Computed values

Ni0.36Fe0.33Si0.17B0.14 glass was studied in r²SCAN (remark: a learned potential made the glass), where its harmonic heat capacity at 100 K equals 0.243 J/(g K), its harmonic heat capacity at 150 K equals 0.345 J/(g K), its harmonic heat capacity at 200 K equals 0.407 J/(g K), its harmonic heat capacity at 250 K equals 0.445 J/(g K), its harmonic heat capacity at 300 K equals 0.471 J/(g K) and its harmonic heat capacity at 400 K equals 0.499 J/(g K). barium fluoride (P4/nmm, tetragonal) (-1.5% uniaxial strain along [110]) was studied in GGA-PBEsol, where its average volume per atom equals 17.6 A^3/atom. Experiment gives unstrained BaF2 (Fm-3m) a volume of 19.86 Å³/atom (diffraction). Within r²SCAN+rVV10, defect chalcopyrite zinc aluminum telluride (at 300 K) is found to have a lattice thermal conductivity (κl) along [100] of 6.1 W m⁻¹ K⁻¹, a b-axis lattice thermal conductivity of 6.1 W m⁻¹ K⁻¹ and a c-axis lattice thermal conductivity of 6.5 W m⁻¹ K⁻¹. Ag2GeTe2S (Cmc21, orthorhombic) was studied in r²SCAN+rVV10, where its energy above the ground-state hull equals 59 meV per atom, its atomization energy per atom equals 3.17 eV/atom, its ρ_calc equals 5.82 g/cm3 and its formation energy with SOC equals -0.090 eV/atom. Within GGA-PBEsol, a (11-20) slab of CdTiTeO6 (P312, trigonal) (5.2 Å film) is found to have a surface EA of 5.75 eV. LiBi3O6 (P21/c, monoclinic) was studied in r²SCANh, where its optical permittivity ε_opt equals 5.45, its lowest zone-center optical phonon frequency equals -59 cm⁻¹ and its maximum phonon frequency ω_max at Γ (with NAC) equals 616 cm⁻¹. La4PtZn3 (P4/mmm) was studied in r²SCAN, where its energy width ΔE of the hyperbolic window equals 0.00 eV and its average interband contribution to Im(ε) in the 800–2500 nm range equals 37. RbCu2VS4 (Ama2) was studied in r²SCAN, where its V quadrupolar coupling constant CQ (absolute value) equals 0.687 MHz and its highest-frequency V NQR line equals 0.146 MHz. CaMgAsI (R-3m, rhombohedral) was studied in r²SCAN+rVV10, where its computed lowest direct bandgap equals 2.87 eV and its computed band gap with SOC equals 2.09 eV. A (100) slab of Cd2SnGeAs4 (I-42m, tetragonal) (14.7 Å film) was studied in GAM, where its surface EA equals 4.65 eV. Br on Se's site in BaB2Se4 (Cccm) (site 8l at 0.25 0.89 0) was studied in r²SCAN+rVV10 with HSE06 band edges, where its emission linewidth at 300 K for hole capture by the 0 charge state equals 0.35 eV. Within HISS, a (100) slab of RbCl2 (I4/mmm, tetragonal) (4.5 Å film) is found to have a surface EA of 2.86 eV.